We ran DFT-r2SCAN on Na2S (P4/nmm) and found that its V/N is 22 Å3/atom. As measured, Na2S (Fm-3m) has a volume of 23.39 Å³/atom (diffraction).
When InB3N4 (P-43m, no. 215) is calculated with DFT-r2SCAN, the V/N is 8 Å3/atom.
We ran PET-OMat-S (machine-learned potential) on ScAuGe (P63mc, no. 186) (P = 2.5 GPa) and found that its V/N is 19 Å3/atom. Experimentally, ScAuGe (P63mc) at ambient pressure has a volume of 18.34 Å³/atom (diffraction).
When Cu3Te2S (Amm2, no. 38) is calculated with DFT-PBEsol, the V/N is 21 Å3/atom.
When SiC (P3m1, no. 156) is calculated with PBE+D3(BJ), the V/N is 11 Å3/atom. As measured, SiC (24-layer polytype, R3m) has a volume of 10.37 Å³/atom (diffraction).
When TiMoN2 (P63/mmc, no. 194) is calculated with DFT-r2SCAN, the V/N is 10 Å3/atom.
We ran DFT-r2SCAN on Pt4In4Al (R-3m) and found that its V/N is 18 Å3/atom.
When NaLiCo2S4 (P-3m1, no. 164) is calculated with r2SCANh, the V/N is 15 Å3/atom.
We ran PET-OMat-S (machine-learned potential) on MoCoAgCu (F-43m, no. 216) and found that its V/N is 14 Å3/atom.
We ran DFT-r2SCAN on SrIn2O4 (Fd-3m, no. 227) and found that its V/N is 15 Å3/atom. Experimentally, SrIn2O4 (Pnma) has a volume of 13.10 Å³/atom (diffraction).
When KAs4O6I (P6/mmm, no. 191) is calculated with DFT-PBEsol, the V/N is 18 Å3/atom. As measured, KAs4O6I (P6/mmm) has a volume of 18.35 Å³/atom (diffraction).
When SnTa2WS6 (P6322, no. 182) is calculated with r2SCAN+rVV10, the V/N is 20 Å3/atom.